DFT results

crystal, symmetry, system, theory, result, measured
Li4BeH6, Cc, -, DFT (r2SCAN), first-neighbor distance r(Be–H) 1.42 Å; first-neighbor distance r(Li–H) 1.83 Å, -
BaSrInRh3O8, R3m, -, hybrid DFT (HSE06), Γ-point frequency of the computational cell's topmost phonon branch 612.0 cm-1, -
Sm2SiO4Te, P21/c, -, DFT (r2SCAN), m*_DOS (electrons) 2.5 m₀; CB effective density of states at 300 K 1e+20 cm⁻³; energy distance from the lowest conduction band to the next 0.44 eV; effective hole mass 0.75 m₀; hole DOS effective mass 1.7 m₀; N_V (300 K) 5.6e+19 cm⁻³, -
Zn2P2S6 (zinc phosphorus trisulfide), C2/m, -, hybrid DFT (HSE06), lattice parameter along the a axis 5.977 Å; b-axis length 10.371 Å; unit-cell parameter c 7.888 Å; beta 106.38 deg, a = 5.97 Å (on the paper's own axes)
P42/nmc HfO2(001) on Pnma Ca2Sn(001), -, -, r2SCAN+rVV10, work of interfacial separation 1.26 J/m^2; shortest interfacial contact distance 2.23 Å; interfacial dipole 0.23 eV, -
La2Pt4GaSb3, P-4m2, -, DFT (r2SCAN), volume-specific absorption cross-section σ_abs/V of a small sphere in H₂O (400–700 nm) 17 μm²/μm³; volume-specific absorption cross-section σ_abs/V of a small sphere in H₂O (700–1350 nm) 8.1 μm²/μm³, -
BaAgSeF, P4/nmm, "neutral F-site vacancy, F-rich", DFT (r2SCAN), formation energy without structural relaxation 6.54 eV; change in net magnetisation 0.9 μB, -
AuSnF, C2, -, hybrid DFT (HSE06), calculated band gap with SOC 0.00 eV, -